First-principles data

At the PET-OMat-S (machine-learned potential) level, Nb2TaRh [P4/mmm, #123] (remark: without LO-TO splitting) shows a maximum zone-center phonon frequency (no LO-TO splitting) of 226 1/cm. According to r²SCAN+D3(BJ), GaCl [C2/m, #12] (remark: without LO-TO splitting) has a maximum zone-center phonon frequency (no LO-TO splitting) of 329 1/cm. At the r²SCAN+rVV10 level, Pb2CdO2Br2 [C2/m, #12] (remark: without LO-TO splitting) shows a maximum zone-center phonon frequency (no LO-TO splitting) of 460 1/cm. At the DFT-LDA level, CoBi [P63/mmc, #194] (remark: without LO-TO splitting) shows a maximum zone-center phonon frequency (no LO-TO splitting) of 239 1/cm. At the r2SCAN meta-GGA level, Sr2CdTeO6 [P21/c] (remark: without LO-TO splitting) shows a maximum zone-center phonon frequency (no LO-TO splitting) of 711 1/cm. According to r2SCAN meta-GGA, In2Ga3P2As3 [Imm2] (-1% biaxial strain in the (001) plane) (remark: without LO-TO splitting) has a maximum zone-center phonon frequency (no LO-TO splitting) of 355 1/cm. According to r²SCAN+rVV10, Sr2GeP2 [P21/c, #14] (remark: without LO-TO splitting) has a maximum zone-center phonon frequency (no LO-TO splitting) of 381 1/cm. At the r2SCAN meta-GGA level, CaLaRu4Ge4 [P4/mmm, #123] (remark: without LO-TO splitting) shows a maximum zone-center phonon frequency (no LO-TO splitting) of 287 1/cm. At the MACE-MPA-0 (machine-learned potential) level, WNi4 [I4/mmm] (remark: without LO-TO splitting) shows a maximum zone-center phonon frequency (no LO-TO splitting) of 247 1/cm. According to HSE06 hybrid DFT, WAlO4 [C2/m, #12] (+0.5% biaxial strain parallel to (010)) (remark: without LO-TO splitting) has a maximum zone-center phonon frequency (no LO-TO splitting) of 898 1/cm. According to r²SCAN+rVV10, Ba2Mg2P3 [C2/m, #12] (remark: without LO-TO splitting) has a maximum zone-center phonon frequency (no LO-TO splitting) of 397 1/cm. At the SevenNet-0 (machine-learned potential) level, TiRuAs2O8 [Amm2, #38] (remark: without LO-TO splitting) shows a maximum zone-center phonon frequency (no LO-TO splitting) of 846 1/cm. At the r2SCAN meta-GGA level, MgTi2O5 [P21] (remark: without LO-TO splitting) shows a maximum zone-center phonon frequency (no LO-TO splitting) of 834 1/cm. When MgTi2O5 (alloy, Cmcm) is measured, the highest zone-centre phonon is 782.5 cm⁻¹ (Raman). According to DFT (PBEsol), hcp Cd (under uniaxial strain of -2.25% in the [11-20] direction) (remark: without LO-TO splitting) has a maximum zone-center phonon frequency (no LO-TO splitting) of 106 1/cm. At the r2SCAN meta-GGA level, SrAuSb [P-6m2, #187] (under uniaxial strain of -0.8% in the [11-20] direction) (remark: without LO-TO splitting) shows a maximum zone-center phonon frequency (no LO-TO splitting) of 153 1/cm. According to DFT (PBEsol), SrMn2NAs [Cmcm, #63] (remark: without LO-TO splitting) has a maximum zone-center phonon frequency (no LO-TO splitting) of 735 1/cm. According to r2SCAN meta-GGA, ZnPd2Cu [Fm-3m, #225] (remark: without LO-TO splitting) has a maximum zone-center phonon frequency (no LO-TO splitting) of 210 1/cm. According to DFT (PBEsol), NbV2Si6 [C222] (remark: without LO-TO splitting) has a maximum zone-center phonon frequency (no LO-TO splitting) of 434 1/cm. At the DFT (PBEsol) level, wurtzite InP [P63mc] (-0.8% uniaxial strain along [11-20]) (remark: without LO-TO splitting) shows a maximum zone-center phonon frequency (no LO-TO splitting) of 328 1/cm. As measured, InP (F-43m) has a highest zone-centre phonon of 304 cm⁻¹ (at room temperature, by Raman scattering, on a single crystal). At the r²SCAN+U level, MnNbF6 [Fm-3m, #225] (remark: has imaginary modes; without LO-TO splitting) shows a maximum zone-center phonon frequency (no LO-TO splitting) of 653 1/cm. At the r2SCAN meta-GGA level, B33 HfNi (remark: without LO-TO splitting) shows a maximum zone-center phonon frequency (no LO-TO splitting) of 228 1/cm. At the DFT (PBEsol) level, PdSn2 [I4/mcm, #140] (remark: without LO-TO splitting) shows a maximum zone-center phonon frequency (no LO-TO splitting) of 182 1/cm. At the MACE-MPA-0 (machine-learned potential) level, cubic TaC (-0.8% biaxial strain parallel to (001)) (remark: without LO-TO splitting) shows a maximum zone-center phonon frequency (no LO-TO splitting) of 478 1/cm. At the r2SCAN meta-GGA level, CdC7H2O6·3H2O [P1, #1] (remark: without LO-TO splitting) shows a maximum zone-center phonon frequency (no LO-TO splitting) of 3712 1/cm. According to DFT (PBEsol), MgCu4Zn [F-43m, #216] (remark: without LO-TO splitting) has a maximum zone-center phonon frequency (no LO-TO splitting) of 349 1/cm. According to r2SCAN meta-GGA, Ga2S2Se [I41md, #109] (remark: without LO-TO splitting) has a maximum zone-center phonon frequency (no LO-TO splitting) of 395 1/cm. According to DFT-LDA, Pb4GeSn3 [P2, #3] (remark: without LO-TO splitting) has a maximum zone-center phonon frequency (no LO-TO splitting) of 195 1/cm. At the DFT (PBEsol) level, AuSbSe2 [R-3m] (remark: without LO-TO splitting) shows a maximum zone-center phonon frequency (no LO-TO splitting) of 159 1/cm. According to r2SCAN meta-GGA, Gd2MgO4 [Pnma, #62] (remark: without LO-TO splitting) has a maximum zone-center phonon frequency (no LO-TO splitting) of 678 1/cm. At the MACE-MPA-0 (machine-learned potential) level, HfCuIr2Co2Al2 [P-4m2, #115] (remark: without LO-TO splitting) shows a maximum zone-center phonon frequency (no LO-TO splitting) of 341 1/cm. According to r2SCAN meta-GGA, InAlP2 [P-4m2] (at 1.5 GPa) (remark: without LO-TO splitting) has a maximum zone-center phonon frequency (no LO-TO splitting) of 438 1/cm. According to r2SCAN meta-GGA, BaPd2As2 [P4/mmm] (remark: without LO-TO splitting) has a maximum zone-center phonon frequency (no LO-TO splitting) of 216 1/cm.